formula  symmetry  case  theory  calculated energy gap [eV]  observed
PtB  P-3m1, No. 164  -  LAK  0.00  -
Li2RhF6  P42/mnm  -  HSE06  2.15  -
VCu2KS4  Ama2, No. 40  -  DD-RSH-CAM with spin-orbit coupling  2.84  -
RuWV6  P4/mmm, No. 123  -  r2SCAN  0.00  -
SrAl4O7  C2/c  -2% uniaxial strain along [010]  optB86b-vdW  3.97  SrAl4O7 (C2/c): optical gap = 5.11 eV (powder, doped with 15% Dy3+, combustion synthesis, UV absorption)
demicheleite-(Cl) (BiSCl)  -  r2SCAN+rVV10 optimized structure  HSE06 with spin-orbit coupling  1.88  band gap = 1.89 eV (experimental value quoted from Springer Materials)
V5Mo  Cmmm  -  PBEsol  0.00  -
RuGaCa2O6  P21/c, No. 14  -  HSE06  2.35  -
perovskite KNiF3  Pm-3m  -  HSE06  6.20  band gap = 6.2 eV (cubic perovskite, approximate value)
ScF3  P2221, No. 17  -  r2SCAN  6.27  -
AgRb5O2Te  P4/mmm, No. 123  -  DD-PBE0  3.59  -
Ga2Al4O10  Pnnm, No. 58  -  r2SCAN  4.29  -
BiCoTi6  Pm-3, No. 200  pressurized to 6 GPa  HSEsol+SOC  0.00  -
GaCu2CaS4  I-42m, No. 121  -  HSE06  0.00  -
Cs3Li2GaMo4O16  I-42d  -  HSE06  5.74  -
GaAgS2  R-3m, No. 166  -  HSE06  1.85  GaAgS2 (I-42d): band gap = 2.6 eV
FeWB  Pnma, No. 62  -  r2SCAN  0.00  -
Bi2In3  C2/c, No. 15  -  r2SCAN+rVV10  0.00  -
HfCrCN  Pmma, No. 51  2/2 superlattice  LDA  0.00  -
IrLaAs  I41md, No. 109  (100) in-plane biaxial strain of -1%  HSE06  0.00  unstrained IrLaAs (I41md): band gap = 0 eV (a metal, no gap)
Fr3Ge2Cl7  I4/mmm, No. 139  -  HSE06  1.88  -
ZrCr2Te4  C2/m, No. 12  -  HSE06  0.00  -
InAu8Mg2  Immm, No. 71  -  r2SCAN  0.00  -
Bi6Sr4O19  I23, No. 197  -  r2SCAN+rVV10  0.63  -